Calculated properties

DFT-r2SCAN run on Bi₂Ba₂O₇ [Imma, orthorhombic] finished: theoretical E_g^dir = 0.88 eV, theoretical band-gap energy (incl. SOC) = 0.63 eV
DFT-HSE06 run on KP₄N₇ [Pnma, orthorhombic] finished: theoretical E_g^dir = 5.41 eV, theoretical band-gap energy (incl. SOC) = 5.37 eV
r²SCAN+U+rVV10 run on NiB₂F₈ [C2/c, monoclinic] finished: theoretical E_g^dir = 5.31 eV
GW (G₀W₀@r²SCAN) run on La2InSbO7 [Imma] finished: theoretical E_g^dir = 4.32 eV, quasiparticle renormalization factor Z at the VBM = 0.77, spectral weight of the quasiparticle peak at the CBM = 0.82, theoretical band-gap energy (incl. SOC) = 4.33 eV, theoretical lowest direct bandgap including spin-orbit interaction = 4.33 eV
DFT-HSE06 run on CsLiAg2Cl4 [I-42m] finished: theoretical E_g^dir = 3.77 eV, theoretical band-gap energy (incl. SOC) = 3.18 eV
DFT-HSE06 run on SrF₄ [C2/m, monoclinic] finished: theoretical E_g^dir = 3.79 eV, theoretical band-gap energy (incl. SOC) = 3.75 eV
DFT-HSE06 run on calcium tellurite [P2₁, monoclinic] finished: theoretical E_g^dir = 4.72 eV, theoretical band-gap energy (incl. SOC) = 4.71 eV, ρ = 4.05 g cm⁻³, decomposition energy ΔE_d (compound minus competing phases) = 12 meV atom⁻¹
DFT-HSE06 run on AuTcP₂O₈ [P1̄, triclinic] finished: theoretical E_g^dir = 2.14 eV
DFT-HSE06 run on FePd3O6 [Cmmm] finished: theoretical E_g^dir = 0.59 eV
DFT-HSE06 run on Cu2In2O5 [P2/c] finished: theoretical E_g^dir = 2.52 eV
GW (G₀W₀@r²SCAN) run on CdAg₂SiTe₂Se₂ [C2, monoclinic] finished: theoretical E_g^dir = 1.43 eV, quasiparticle renormalization factor Z at the VBM = 0.76, spectral weight of the quasiparticle peak at the CBM = 0.79, theoretical band-gap energy (incl. SOC) = 1.31 eV, theoretical lowest direct bandgap including spin-orbit interaction = 1.31 eV
r²SCAN+rVV10 run on C₁₀H₁₂I₄N₂Pb [P2₁/c, monoclinic] finished: theoretical E_g^dir = 2.34 eV, theoretical band-gap energy (incl. SOC) = 1.51 eV
DFT-HSE06 run on ZnAgF₅ [P1̄, triclinic] finished: theoretical E_g^dir = 1.65 eV, theoretical band-gap energy (incl. SOC) = 1.43 eV
r²SCAN+rVV10 run on PbRa₃O [P6₃/mmc, hexagonal] finished: theoretical E_g^dir = 0.56 eV
DFT-HSE06 run on olivine-type cadmium orthogermanate finished: theoretical E_g^dir = 2.84 eV, theoretical band-gap energy (incl. SOC) = 2.83 eV [experiment: optical gap = 3.15 eV (taken as an indirect transition, at an unstated temperature, from photoelectrolysis spectra)]
DFT-HSE06 run on Na₂K₄Si₆O₁₅ [C2/c, monoclinic] finished: theoretical E_g^dir = 6.00 eV, theoretical band-gap energy (incl. SOC) = 5.99 eV